Computed values

| Crystal | Symmetry | Case | Method | Remark | Result | measured |
|---|---|---|---|---|---|---|
| Sc4Hf3O12 | P-1, No. 2 | - | r2SCAN | - | density 6.83 g/cm³; energy above competing phases 15 meV/atom; cohesive energy 7.46 eV/atom | - |
| In5Sn2Bi5 | C2/m | - | r²SCAN+rVV10 | - | permittivity at 633 nm (ε1) -28; permittivity at 633 nm (ε2) 24 | - |
| CdS | Cm | - | PBEsol | - | hole mass (harmonic mean over directions) 0.287 m_e | CdS (wurtzite, zincblende): hole mass 0.8 m_e (300 K) |
| ZrN | P63/mmc, No. 194 | no spin | r2SCAN | - | density 7.23 g/cm³; cohesive energy 7.19 eV/atom; states at Fermi level 0.10 per eV per atom | ZrN (cubic, Fm-3m): density 7.35 g/cm³ (theoretical density), cohesive energy 7.51 eV per atom (atomization energy from thermochemical data at 298 K) |
| SO3 | P21/c, No. 14 | -1% uniaxial strain along [001] | r²SCAN+D3(BJ) | - | volume 12.5 Å³ per atom | unstrained SO3 (P21/c): volume 13.78 Å³/atom (diffraction) |
| NbCrSi | P-62m, No. 189 | - | r2SCAN | - | mean spins with what they induce (Cr) 2.19 μB | - |
| CuHg2GaS4 | I-4, No. 82 | - | HSE06+SOC | - | undoped conductivity over relaxation time (600 K) 0.00044 ×10¹⁸ per Ω m s; undoped conductivity over relaxation time (900 K) 0.019 ×10¹⁸ per Ω m s | - |
| Nb3Sb3O13 | Cm, No. 8 | - | HSE06 | - | calculated band gap 3.91 eV | - |
| NiScTeO6 | P42nm, No. 102 | - | r²SCAN+U | - | sizes of spin moments (with spin-orbit coupling, Ni) 1.11 μB | - |
| TiPd4In3 | P4/mmm, No. 123 | - | r2SCAN | - | field gradient Vzz (Ti) 0.24 ×10²¹ V/m²; field gradient's asymmetry (Ti) 0.00; quadrupole coupling size (Ti) 1.46 MHz; highest NQR line (Ti) 0.313 MHz; field gradient Vzz (Pd) -1.84 ×10²¹ V/m²; field gradient's asymmetry (Pd) 0.20 | - |
| LiAg2RuF8 | P2/m, No. 10 | - | r2SCAN | - | magnetisation 0.20 T; spin polarisation at Fermi level -100 % | - |
| HfCuIn2 | P4/mmm, No. 123 | - | r2SCAN | - | mean interband ε2 from 800 to 2500 nm 18 | - |
| Ca2WTeO8 | P2/c | - | r2SCAN | - | bulk modulus 85 GPa | - |
| NaCuHgSnS4 | I-4, No. 82 | - | MACE-MPA-0 (machine-learned potential) | - | lowest optical phonon at the zone centre (negative if imaginary) 44.31 cm⁻¹ | - |
| Ta3C2As | P63/mmc, No. 194 | - | r2SCAN | - | plasma frequency 4.39 eV; rms Fermi velocity 4.55 ×10⁵ m/s; resistivity times mean free path 12.9 ×10⁻¹⁶ Ω m²; lowest plasma frequency 3.83 eV; highest plasma frequency 5.34 eV; resistivity times mean free path along best axis 9.32 ×10⁻¹⁶ Ω m² | - |
| Cs2NaSnSb2 | Ibam, No. 72 | - | r²SCAN+rVV10 | - | plasma frequency 1.75 eV; rms Fermi velocity 4.45 ×10⁵ m/s; resistivity times mean free path 73.4 ×10⁻¹⁶ Ω m²; lowest plasma frequency 0.23 eV; highest plasma frequency 2.66 eV; resistivity times mean free path along best axis 33.0 ×10⁻¹⁶ Ω m² | - |
| KBS4O12Cl4 | Cc, No. 9 | - | r2SCAN | has imaginary modes; without LO-TO splitting | top optical phonon 1414 cm⁻¹ | - |
| Ca2Ti3O8 | C2/m, No. 12 | at 15 GPa | PBEsol | - | lowest optical phonon at the zone centre (negative if imaginary) 119.9 cm⁻¹; mean electronic relative permittivity 4.968; long-wavelength refractive index (mean over directions) 2.229 | - |
| Tl3TaS4 | I-43m, No. 217 | - | PET-OMat-S (machine-learned potential) | - | lowest optical phonon at the zone centre (negative if imaginary) 16.89 cm⁻¹ | - |
| Co3Si | P63/mmc | - | r²SCAN+SOC | - | orbital moments (spins along c, Co) 0.035 μB; orbital moments (spins along a, Co) 0.064 μB | - |
| KTi2Br6 | C2/m, No. 12 | - | r²SCAN+U+rVV10 | - | other spins edge below the valence band top 2.07 eV; other spins edge above the conduction band bottom 1.70 eV | - |
| YScMg4 | F-43m | - | r2SCAN | - | reflectance (450 nm) 54 %; reflectance (550 nm) 49 %; reflectance (633 nm) 46 %; reflectance (650 nm) 45 % | - |
| HfTaSe4 | C2/m, No. 12 | - | r²SCAN+rVV10 | - | mean Bader charge (Hf) 1.99 e; mean Bader charge (Ta) 1.79 e; mean Bader charge (Se) -0.95 e | - |
| NaBe2F5 | C2, No. 5 | - | r2SCAN | - | energy above hull 37 meV/atom; cohesive energy 4.99 eV/atom; density 2.31 g/cm³ | - |